harmonic phonons (r2SCAN+U, with PBE+U's Born charges) run on LiVO2 in I41/amd finished: r2SCAN+U top-to-bottom frequency ratio of the first phonon gap (1 if gapless) = 1, phonon zero-point energy EZP from r2SCAN with a Hubbard U correction = 72.4 meV atom⁻¹, r2SCAN+U vibrational entropy S_vib at 298 K = 60.4 J/(mol K), harmonic lattice specific heat at T = 298 K at the r²SCAN+U level = 74.0 J/(mol K)
PET-OMAD-S (machine-learned potential) run on Sr (strontium) in Fm-3m finished: linear CTE α_avg (300 K) = 23.60 ppm/°C, Gruneisen gamma at 300 K = 1.046, isobaric heat capacity at 300 K = 25.24 J/(mol K), entropy (298.15 K) = 53.66 J/(mol K); vs measured: linear thermal expansion coefficient 23 10⁻⁶/K (fcc, 293 K), Grüneisen parameter 1, heat capacity 26.4 J/(mol K) (298 K), standard entropy 54.39 J/(mol K) (298 K)
PBEsol, quasi-harmonic to first order, at constant pressure run on K2LaBrF4 in P4/mmm finished: heat capacity at constant pressure at 300 K by PBEsol = 192.8 J/(mol K)
PBEsol, harmonic, at constant volume run on BeS (beryllium sulphide) in P63mc finished: isochoric heat capacity at T = 298 K from harmonic lattice dynamics (DFT-PBEsol) = 36.0 J/(mol K); vs measured: BeS (F-43m): heat capacity 34 J/(mol K) (298 K)
PET-OMAD, quasi-harmonic to first order, at constant pressure (on a structure that the potential relaxed and DFT didn't) run on Ti2WRe in Fm-3m finished: constant-pressure heat capacity at 300 K from a machine-learning potential = 94.0 J/(mol K)
PET-OMAD-S (machine-learned potential) run on rock salt tantalum monocarbide (TaC), at 8 GPa finished: linear CTE α_avg (300 K) = 5.899 ppm/°C, Gruneisen gamma at 300 K = 2.131, isobaric heat capacity at 300 K = 36.50 J/(mol K), entropy (298.15 K) = 45.44 J/(mol K); vs measured: TaC (B1, Fm-3m) at ambient pressure: heat capacity 36.8 J/(mol K) (298 K); TaC (NaCl type, Fm-3m) at ambient pressure: standard entropy 10.13 cal/(mol K) (298 K); TaC (fcc, Fm-3m) at ambient pressure: linear thermal expansion coefficient 6.3 10⁻⁶/K
DFT (PBEsol) run on hexagonal zinc telluride (ZnTe) in P63mc finished: lowest optical-branch frequency at the BZ center (negative for an imaginary mode) = 44.24 cm-1, linear CTE α_avg (300 K) = 7.955 ppm/°C, α⊥c(300 K) = 7.845 ppm/°C, c-axis coefficient of thermal expansion (CTE) at 300 K = 8.177 ppm/°C, Gruneisen gamma at 300 K = 0.838, isobaric heat capacity at 300 K = 48.36 J/(mol K); vs measured: ZnTe (F-43m): heat capacity 49.78 J/(mol K) (300 K, handbook value); ZnTe (cubic, F-43m): linear thermal expansion coefficient 8.29 10⁻⁶/K (300 K), linear thermal expansion coefficient 8.19 10⁻⁶/K (283 K); ZnTe (sphalerite, F-43m): linear thermal expansion coefficient 8.19 10⁻⁶/K (300 K); ZnTe (zincblende, F-43m): Grüneisen parameter 0.07 (low-temperature limit, from thermal expansion)
DFT (PBEsol) run on ordered BaMg2Sb0.5As1.5 in Cm finished: linear CTE α_avg (300 K) = 12.89 ppm/°C, Gruneisen gamma at 300 K = 1.257, isobaric heat capacity at 300 K = 119.80 J/(mol K), entropy (298.15 K) = 179.10 J/(mol K)
PBEsol, quasi-harmonic to first order, at constant pressure run on CaPtAs in I41md finished: heat capacity at constant pressure at 300 K by PBEsol = 73.5 J/(mol K)
DFT (PBEsol) run on Pb2MgS2Se in P-3m1 finished: lowest optical-branch frequency at the BZ center (negative for an imaginary mode) = 50.30 cm-1, linear CTE α_avg (300 K) = 18.17 ppm/°C, α⊥c(300 K) = 15.59 ppm/°C, c-axis coefficient of thermal expansion (CTE) at 300 K = 23.33 ppm/°C, Gruneisen gamma at 300 K = 2.032, isobaric heat capacity at 300 K = 148.86 J/(mol K)
a learned potential, harmonic, at constant volume, on a structure that the potential relaxed and DFT didn't run on BaNi4Sb4 in Cmcm, element: Ba finished: harmonic phonon heat capacity at 298 K calculated with a machine-learned potential = 216.0 J/(mol K)
PET-OMAD-S (machine-learned potential) run on MgGeS3 in R-3 finished: lowest optical-branch frequency at the BZ center (negative for an imaginary mode) = 102.1 cm-1, linear CTE α_avg (300 K) = 10.62 ppm/°C, Gruneisen gamma at 300 K = 1.205, isobaric heat capacity at 300 K = 113.15 J/(mol K), entropy (298.15 K) = 131.95 J/(mol K)
PBEsol, harmonic run on YbIrH3 in Pm-3m, element: Ir finished: PBEsol first phonon gap edge ratio (upper/lower, 1 if gapless) = 3.46, harmonic ZPVE at the GGA-PBEsol level = 104.3 meV atom⁻¹, phonon entropy at 298 K calculated with the PBEsol functional = 104.0 J/(mol K), octahedral tilt mode frequency (PBEsol, negative if imaginary) = 499 cm-1, average Ir vibrational frequency (PBEsol) = 105 cm-1, PBEsol ⟨F⟩ of Ir = 173 N/m
r2SCAN, harmonic, at constant volume run on HfAuAl in Pnma, element: Au finished: lattice specific heat at 298 K in the harmonic approximation (r2SCAN) = 69.9 J/(mol K)
PET-OMAD-S (machine-learned potential) run on InAl2NAs2 in I-4m2 finished: lowest optical-branch frequency at the BZ center (negative for an imaginary mode) = 56.74 cm-1, linear CTE α_avg (300 K) = 5.401 ppm/°C, Gruneisen gamma at 300 K = 0.728, isobaric heat capacity at 300 K = 131.16 J/(mol K), entropy (298.15 K) = 165.36 J/(mol K)
PET-OMAD-S (machine-learned potential) run on HfNb3B8 in P6/mmm finished: linear CTE α_avg (300 K) = 5.668 ppm/°C, Gruneisen gamma at 300 K = 1.446, isobaric heat capacity at 300 K = 200.0 J/(mol K), entropy (298.15 K) = 165.4 J/(mol K)
DFT (PBEsol) run on NbIr in P4/mmm finished: entropy (298.15 K) = 72.34 J/(mol K)
PBEsol, harmonic run on ThIr2Zn3 in P6/mmm, element: Zn finished: PBEsol first phonon gap edge ratio (upper/lower, 1 if gapless) = 1.16, harmonic ZPVE at the GGA-PBEsol level = 24.1 meV atom⁻¹, phonon entropy at 298 K calculated with the PBEsol functional = 238.8 J/(mol K), isochoric heat capacity at T = 298 K from harmonic lattice dynamics (DFT-PBEsol) = 144.0 J/(mol K), average Zn vibrational frequency (PBEsol) = 167 cm-1, Zn RMS thermal displacement per Cartesian direction at 298 K from PBEsol = 0.083 angstrom
PET-OMAD-S (machine-learned potential) run on ZB gallium(III) arsenide (GaAs) finished: linear CTE α_avg (300 K) = 6.406 ppm/°C, Gruneisen gamma at 300 K = 0.716, isobaric heat capacity at 300 K = 46.88 J/(mol K), entropy (298.15 K) = 67.52 J/(mol K); vs measured: linear thermal expansion coefficient 5.7 10⁻⁶/K (zincblende), Grüneisen parameter 0.72 (298 K), heat capacity 50.6 J/(mol K) (zincblende, 300 K), standard entropy 64.2 J/(mol K) (298 K)
PET-OMAD-S (machine-learned potential) run on In2ScN3 in P-3m1 finished: lowest optical-branch frequency at the BZ center (negative for an imaginary mode) = 109.3 cm-1, linear CTE α_avg (300 K) = 10.70 ppm/°C, α⊥c(300 K) = 11.12 ppm/°C, c-axis coefficient of thermal expansion (CTE) at 300 K = 9.869 ppm/°C, Gruneisen gamma at 300 K = 2.005, isobaric heat capacity at 300 K = 126.30 J/(mol K)
r2SCAN+D4, quasi-harmonic to first order, at constant pressure run on 3R-molybdenum(IV) sulfide (MoS2) in R3m finished: CP (r²SCAN, T = 300 K) = 62.7 J/(mol K); vs measured: MoS2 (α): heat capacity 63.6 J/(mol K) (298 K)
r2SCAN+D4, harmonic run on (HF)4(ClF) in Cm finished: edge wavenumber ratio ν_high/ν_low for the first gap in the r2SCAN lattice vibration spectrum (1 in the absence of a gap) = 1.52, r2SCAN ZPE = 140.8 meV atom⁻¹, vibrational contribution to the entropy at 298 K using the r²SCAN functional = 242 J/(mol K)
DFT (PBEsol) run on YAu2 in I4/mmm finished: entropy (298.15 K) = 136.29 J/(mol K)
r2SCAN+U, harmonic, at constant volume run on Cd2V2O7 (cadmium pyrovanadate) in P-31m finished: harmonic lattice specific heat at T = 298 K at the r²SCAN+U level = 208 J/(mol K); vs measured: Cd2V2O7 (C2/m): heat capacity 223 J/(mol K) (320 K, differential scanning calorimetry)